Compound & Space group & Case & Functional & Remark & Result & measured \\
\hline
orthorhombic perovskite lanthanum indium oxide & - & - & SCAN & - & calculated E$_{g}$^dir 3.401 eV & - \\
tetragonal ScMgSn$_{2}$ & P4/mmm & - & DFT (r2SCAN) & - & density of states at the Fermi level with spin-orbit coupling 0.54 per eV per atom & - \\
RbGdSe2 & R-3m & - & DFT (PBEsol) & - & a 4.216 Å; cell parameter along the c axis 23.55 Å; density 5.506 g/cm3; mean nearest-neighbor separation 3.015 Å; mean Rb–neighbor distance (6 nearest neighbors) 3.397 Å & a = 4.247, c = 23.689 Å (153 K, diffraction) \\
monoclinic BaZrZnAs$_{3}$ & P2$_{1}$/m & - & r2SCAN+rVV10 & - & intensity reflection coefficient at 450 nm 31 %; intensity reflection coefficient at 550 nm 33 %; intensity reflection coefficient at 633 nm 39 %; intensity reflection coefficient at 650 nm 40 % & - \\
orthorhombic TiIn$_{2}$ (100) surface & Cmmm & 8.5 Å slab & hybrid DFT (HSE06) & - & work function Φ 4.25 eV & - \\
CuMgTeSe3O10 & P1 & - & r2SCAN+U+rVV10 & - & average volume per atom 13.4 Å³ per atom & - \\
URh2Ge2 & I4/mmm & (001) surface, ending in Ge over 2 Rh & DFT (r2SCAN) & - & work function Φ 4.60 eV & - \\
α-dilanthanum trisulfide & - & $\mathrm{N_{S}}$ center, 4c site at fractional coordinates (0.15, 0.25, 0.78), growth optimized for forming this defect & r2SCAN+rVV10 with HSE06 band edges & - & energy of defect formation with the Fermi level at the gap centre 1.97 eV & - \\
Fd-3m LiZn(111)/Fm-3m MgS(100) interface & - & - & r2SCAN+rVV10 & this method failed a lab check: work of separation & work of separation (WoS) 0.59 J/m2 & - \\
trigonal W$_{2}$Sn$_{3}$SSe$_{9}$ & P3m1 & - & r2SCAN+rVV10 & - & density 6.832 g/cm3; mean nearest-neighbor separation 2.625 Å; a 3.651 Å; cell parameter along the c axis 30.88 Å; mean W-site bond distance (CN = 6) 2.591 Å & - \\
tetragonal Ti$_{4}$MoSe$_{4}$ & I4/m & neutral $\mathrm{V_{Se}}$ center & DFT (r2SCAN) & - & net moment change per monovacancy (ΔM$_{vac}$) 0.00 μB & - \\
triclinic C$_{14}$H$_{14}$N$_{4}$ & P-1 & - & r2SCAN+rVV10 shifted to the HSE06 gap & - & absorption threshold for vertical transitions at α = 1 μm⁻¹ 4.38 eV; calculated E$_{onset}$ − E$_{g}$ 0.07 eV; absorption threshold for vertical transitions at α = 10 μm⁻¹ 4.45 eV; coefficient of direct absorption for 589 nm light 0.00 per μm; η$_{max}$ of an ideal 0.5 μm thick solar cell (direct transitions only) 0.0 % & - \\
Tl3Er2ScTe6 & C2/m & - & r2SCAN+rVV10 & - & minimum Sc–Te interatomic distance 2.96 Å; minimum Er–Te interatomic distance 3.04 Å; minimum Tl–Te interatomic distance 3.40 Å & - \\
wurtzite-derived manganese germanium nitride & - & - & r2SCAN and HSE06 & - & elastic constant C$_{11}$ 262 GPa; elastic constant C$_{12}$ 116 GPa; elastic constant C$_{13}$ 100 GPa; elastic constant C$_{22}$ 274 GPa; elastic constant C$_{23}$ 116 GPa; elastic constant C$_{33}$ 309 GPa & - \\
monoclinic Li$_{2}$FeO$_{3}$ & P2$_{1}$/c & ion: Li, by: vacancy, directions: 1 & r2SCAN+U (on a learned potential's structures, which DFT didn't relax again where its forces were small, with any size correction from that potential's own relaxations) & - & diffusion barrier of lithium vacancies along the easiest route 0.73 eV & - \\
triclinic GaAl$_{3}$O$_{6}$ & P-1 & - & hybrid DFT (HSE06) & - & calculated E$_{g}$^dir 5.93 eV; calculated electronic band gap E$_{g}$ with SOC included 5.77 eV & GaAl3O6 (alloy, R-3c): band gap 7.88 eV (film, XPS energy-loss onset) \\
orthorhombic Ti$_{3}$Si$_{4}$ & Cmcm & - & DFT (r2SCAN) & - & calculated VBM–CBM gap 0.00 eV & - \\
C13H14Cl2N2Zn & P21/m & (001) surface, ending in Cl over 2 H, from the bulk band edges & hybrid DFT (HSE06) & - & VBM depth below vacuum 7.76 eV & - \\
double perovskite Sr$_{2}$SmNbO$_{6}$ & - & - & DFT (r2SCAN) & - & Nb NQCC (absolute value) 13.2 MHz; frequency of the uppermost Nb NQR line 2.10 MHz & - \\
Ir6CrTi & P-6m2, no. 187 & - & DFT (r2SCAN) & - & B$_{0}$ 337 GPa & - \\
monoclinic Ba(O$_{2}$)F & Cm & - & DFT (r2SCAN) & - & magnetic moment 0.25 μB/atom & - \\
monoclinic double perovskite Sr$_{2}$InNbO$_{6}$ (010) surface & - & 5.8 Å slab & HISS & - & conduction band minimum below the vacuum level 1.53 eV & - \\
monoclinic La$_{2}$AgP$_{2}$O & C2/m & $\mathrm{N_{O}}$ center & DD-RSH-CAM & - & (0/−1) thermodynamic transition level above the valence band edge 0.01 eV; (0/−1) thermodynamic transition level below the conduction band edge 0.50 eV & - \\
tetragonal Ta$_{2}$Ir$_{2}$AlSb & I-42d & - & DFT (r2SCAN) & - & elastic constant C$_{11}$ 300 GPa; elastic constant C$_{12}$ 151 GPa; elastic constant C$_{13}$ 149 GPa; elastic constant C$_{33}$ 296 GPa; elastic constant C$_{44}$ 97.5 GPa; elastic constant C$_{66}$ 98.1 GPa & - \\